Computed values

| Formula | Space group | System | Theory | Remark | Calculated E_gap [eV] | experiment |
|---|---|---|---|---|---|---|
| Rh2CoNiAl4 | R-3m | on the lattice of Rh2CoPtAl4 | DFT (PBEsol) | - | 0.00 | - |
| Ca2Ir2Ge2B | C2/m | - | r2SCAN meta-GGA | - | 0.00 | - |
| Cs3Er2Br9 | R-3c | - | HSE06 hybrid DFT | 4f levels left out | 5.26 | - |
| Al2BP3 | P3m1 | -1.5% biaxial strain in the (0001) plane | DD-PBE0 | - | 1.44 | - |
| VNb2 | I4/mmm | - | HSE06 hybrid DFT | - | 0.00 | - |
| MgSnP2 | I-42d | - | HSE06 hybrid DFT | - | 2.15 | - |
| Bi2WO6 | Aea2 | under 2 GPa | HSE06 hybrid DFT | - | 3.13 | - |
| SrSnO3 | Pm-3m | under 10 GPa | TPSSh | - | 3.19 | SrSnO3 (Pnma): optical gap = 3.88 eV (298 K, direct allowed, undoped sample, UV-visible absorption) |
| Cd3S2Te | P63mc | - | HSE06 hybrid DFT | - | 0.75 | - |
| Cd2Hg2ZnS5 | R3m | - | rev-vdW-DF2+U | - | 0.15 | - |
| Ag2RuF6 | P42/mnm | - | r2SCAN meta-GGA | - | 0.54 | - |
| wurtzite ZnTe | - | - | DD-RSH-CAM | - | 2.48 | ZnTe (P63mc): band gap = 2.3 eV (nanostructure, micro-photoluminescence of single nanowires at room temperature) |
| orthorhombic perovskite SrZrO3 | Pnma | - | AM05 | - | 3.72 | - |
| BaSrV4N8 | P-31m | - | HSE06 hybrid DFT | - | 2.27 | - |
| ordered Hf0.5Ti0.5B2 | P6/mmm | - | revTPSS | - | 0.00 | - |
| (NH4)2HPO3·H2O | P21/c | - | HSE06 hybrid DFT | - | 7.27 | - |
| Sr2LaUS6 | P21/c | - | HSE06 hybrid DFT | - | 2.62 | - |
| Ba2Sr3Al9 | R-3m | - | r2SCAN meta-GGA | - | 0.00 | - |
| FrSbCl4 | C2/m | - | HSE06 hybrid DFT | - | 4.41 | - |
| Sr2MgReN4 | P21/m | - | HSE06 hybrid DFT | - | 0.69 | - |
| HgAlTe2 | I4/mcm | - | HSE06 hybrid DFT | - | 0.00 | - |
| Y2InSe | Cmcm | - | HSE06 hybrid DFT | - | 0.00 | - |
| ScZrPSe | R3m | - | HSE06 hybrid DFT | - | 0.00 | - |
| RhNi | P4/mmm | - | HSE03 | - | 0.00 | - |
| BaSr2CaS4 | Cmmm | -2% biaxial strain in the (001) plane | HSE06 hybrid DFT | - | 3.14 | - |
| NaAg2TcCl8 | P2/m | - | HSE06 hybrid DFT | - | 0.32 | - |
| La3AsOS2 | C2/m | - | HSE06 hybrid DFT | - | 0.90 | - |
| BaCo2N2 | I4/mcm | - | r2SCAN meta-GGA | - | 0.00 | - |
| Ge5SSe2Te2 | R3m | - | PBE0 | - | 0.82 | - |
| Si6H22N2O6P2 | P21/c | - | GW (G0W0 from r²SCAN) | - | 6.48 | - |
| ZnS | R3m | - | DD-r²SCANH | - | 3.90 | ZnS (zinc blende, F-43m): band gap = 3.7 eV |
| CaAlBO4 | Pnma | - | r2SCAN meta-GGA | - | 5.69 | - |